Ag1 Mg4 Ni1 (P4/mmm, No. 123) by r²SCAN => CIE 1976 lightness 86, CIELAB red-green coordinate a* 0.00, color parameter b* -4, metric chroma C*ab 4
Y4C5(110) (Pbam)/MgF2(110) (P42/mnm) junction by r²SCAN+rVV10 (remark: this method failed a lab check: work of separation) => work of separation 1.15 J/m^2
Al2 Ba1 Si2 (Cmcm, No. 63), (010) face, terminated by Ba over 2 Al by r²SCAN => direction-averaged surface stress (tensile positive) 0.2 N/m
CPONCl2 (P21/c) by r²SCAN+rVV10 => formation energy relative to the convex hull 266 meV per atom, E_coh 4.26 eV atom⁻¹, density ρ 1.99 g/cm^3
F3 Gd1 (P63/mmc, No. 194) by r²SCAN => magnetic moment per atom 1.75 Bohr magnetons per atom [observed: F3 Gd1 (Pnma): saturation moment per atom = 1.75 μB (powder, 2 K, VSM magnetometry)]
half-Heusler LaPdBi by r²SCAN+rVV10 => average volume per atom 27.2 A^3/atom
Ga1 Ge1 Hf4 (P4/nbm, No. 125), 1/1 SL by r²SCAN => density of states within about 0.4 eV of the Fermi energy 0.658 states/eV per atom
orthorhombic perovskite CaVO3, Ca 2p3/2 core electrons by HSE => VBM-referenced binding energy (BE) 343.53 eV
Cr23C6-type Co23B6 by r²SCAN => saturation magnetization 1.44 T, spin polarisation at the Fermi level -54 %
SrMoN3 (P1) by r²SCAN => me* at 18° from the (100) plane normal 0.59 m₀, electron effective mass along an axis tilted 10 degrees from [1−1−1] 1.2 m₀, electron effective mass along an axis tilted 12 degrees from [01−1] 22 m₀
2H-MoS2 (P63/mmc), O on S's site next to Se on S's site by HSE => association energy for O_S⁰ + Se_S⁰ ⇌ (O_S-Se_S)⁰ (isolated defects minus complex) 0.02 eV
Al2 Cl2 I6 Mn1 (C2/m, No. 12) by HSE => magnitude of the largest Mn magnetic moment within atomic spheres 4.54 μ_B